Crystal; Symmetry; System; Theory; Remark; Result; experiment
Mg₂FeRuGe₂; Ibam; -; DFT-r2SCAN; -; "log moment slope with log volume 0.70; hydrostatic bulk modulus 95.5 GPa"; -
a-SiN₀.₇₂₄ (ρ = 2.717 g/cm³); -; -; r²SCAN+rVV10; "a learned potential made the glass; this method failed its lab check; its conductivities tend to be low"; "Allen-Feldman thermal conductivity at 300 K 1.04 W/(m K); thermal diffusivity at 300 K 0.538 mm²/s"; -
CuMgPdF₆; P4₂nm; -; DFT-r2SCAN; -; distance to the next valence band of its spin 0.49 eV; -
Fe2GeO4; Fd-3m; -; PBE0; -; spin moment of Fe 3.49 μB; ordered moment = 4.05 μB (for Fe, 1.8 K, neutron powder diffraction)
CaTi2SnO6; Amm2; -; DFT-r2SCAN; signs depend on the cell's orientation; "ions' part of the Pockels coefficient (r51) -7.48 pm/V; ions' part of the Pockels coefficient (r42) -7.25 pm/V; ions' part of the Pockels coefficient (r13) -2.94 pm/V; ions' part of the Pockels coefficient (r23) -2.66 pm/V; ions' part of the Pockels coefficient (r33) -0.94 pm/V"; -
CdZnF₄; I4₁/a; -; DFT-r2SCAN; -; volume 12 Å³ per atom; -
junction between GaSb and In₀.₂₅Ga₀.₇₅As₀.₂₅Sb₀.₇₅, pseudomorphic on GaSb(001); -; -; HSE06 with spin–orbit coupling; -; "electron barrier from the first layer into the second -0.333 eV; hole barrier from the first layer into the second 0.0660 eV; computed first layer's gap 0.589 eV; computed second layer's gap 0.323 eV"; -
Pt (111) deposited on ZnTiO₃ (101̄4); -; -; r²SCAN+rVV10; this method failed a lab check: work of separation; work of separation 1.28 J/m²; -
ZnZrNb₂O₈; P2; antisite Zr on the Zn sublattice (Zr_Zn), in the growth limit that most favours this defect; r²SCAN with HSE06 band edges; further charges may be stable; "formation energy with Fermi level at valence band top (charge +2) -7.51 eV; formation energy with Fermi level at valence band top (charge +1) -3.49 eV"; -
Ta4N3; R-3m; -; DFT-r2SCAN; -; formation energy -1.1 eV per atom; -
Ga₂CrSbO₈; Cmmm; -; DFT-HSE06; -; "computed least direct gap 1.72 eV; computed band gap with spin-orbit coupling 1.39 eV"; -
bismuthinite (Bi₂S₃); Pnma; F dopant on a S site (F_S), direct coordinates 0.21 0.25 0.31, Wyckoff symbol 4c; DD-RSH-CAM; further charges may be stable; "transition level above valence band (+1/-1) 1.91 eV; transition level below conduction band (+1/-1) 0.02 eV"; -
Mg₅CdO₆; Amm2; -; TPSS; -; computed band gap 1.6 eV; -
SrAuIn; P6̄m2; -; DFT-r2SCAN; -; "interband ε2 (3 eV) 2.9; interband ε2 (5 eV) 5.5"; -
weberite-type Na₂Te₂O₇; -; -; DFT-r2SCAN; -; formation energy -1.4 eV per atom; -
CuPt-ordered Ga₂AsP; -; Ga vacancy (V_Ga), 3a (0, 0, 0), allowed μ_i giving the lowest defect ΔH_f; r²SCAN with HSE06 band edges; further charges may be stable; "formation energy with Fermi level at valence band top (charge +3) 2.30 eV; formation energy with Fermi level at valence band top (charge +2) 2.74 eV; formation energy with Fermi level at valence band top (charge +1) 3.02 eV; formation energy with Fermi level at valence band top (charge 0) 3.40 eV; formation energy with Fermi level at valence band top (charge -1) 3.65 eV; formation energy with Fermi level at valence band top (charge -2) 4.16 eV"; -
Cs2RbYCl6; Pmmn; -; DFT-HSE06; -; computed band gap 6.3 eV; -
SrZn₃In; I4mm; -; DFT-r2SCAN; -; "unscreened plasma energy of free electrons 6.01 eV; lowest plasmon 11.12 eV; plasmonic quality −ε1/ε2 at 633 nm 0.42; sunlight absorbed by an opaque piece 32 %; daylight through a 10 nm film 26 %; width of hyperbolic range 0.00 eV"; -
Ba2SrO3; Fddd; -; DFT-r2SCAN; -; "elastic constant (C11) 135 GPa; elastic constant (C12) 48.5 GPa; elastic constant (C13) 55.3 GPa; elastic constant (C22) 144 GPa; elastic constant (C23) 48.0 GPa; elastic constant (C33) 134 GPa"; -
Y₂MgS₃; P3̄m1; -; DFT-r2SCAN; -; computed band gap 0.0 eV; -
LiNdSn; P63mc; -; DFT-r2SCAN; -; resistivity times mean free path along worst axis 87.7 ×10⁻¹⁶ Ω m²; -
Mg5SeS4; R-3m; -; G0W0 from r²SCAN, with spin-orbit coupling where it matters, at 300 K; -; density-of-states mass of the electrons by G0W0 0.71 mₑ; -
Sc₂HfSe₄; C2/m; -; Meep, on r²SCAN; -; "wire-grid extinction ratio at 248 nm 43.2 dB; wire-grid transmittance at 248 nm 43 %"; -
Hf₄Al₂CB; P3̄m1; -; r²SCAN+rVV10; -; density of states within about 0.2 eV of the Fermi level 0.411 states/eV per atom; -